According to r2SCAN with the coupling to phonons, TlCu4S3 (space group P4/mmm) has an electronic heat capacity coefficient γ_el (r2SCAN functional) of 10.95 mJ/(mol K²).
At the DFT-r2SCAN level, TiCd (space group P4/nmm) ((001)-plane biaxial strain: +3%) (remark: doubtful) shows an E(ε) − E(0) of 14.91 meV/atom.
In experiments on unstrained LuH2 (Fm-3m), the volume is 10.62 Å³/atom (diffraction). According to vdW-DF-cx, cubic LuH2 ((001)-plane biaxial strain: +0.75%) has an atomic volume of 10 Å³ per atom.
According to DFT-r2SCAN, melilite-type Ca2ZnGe2O7 has a calculated density of 4.10 g/cc, a signed distance to the hull of all other phases (positive above) of 29 meV/atom and an energy of cohesion of 5.13 eV/atom.
According to DFT-HSE06, Cd(OH)2 (space group P-3m1) has a computed minimum direct band gap of 3.83 eV.
At the DFT-PBEsol level, c-BAs shows a static relative permittivity of 10.
According to DFT-PBE, ScInGa2O6 (space group R3) (uniaxially strained by -2.4% along [1-100]) (remark: doubtful) has a hole effective mass (harmonic mean over directions) of 1.843 m_0.
At the PBEsol0 level, GaBAs2 (space group P-4m2) (+2% (001) biaxial strain, out-of-plane dimension fixed) shows a computed bandgap energy of 1.7 eV.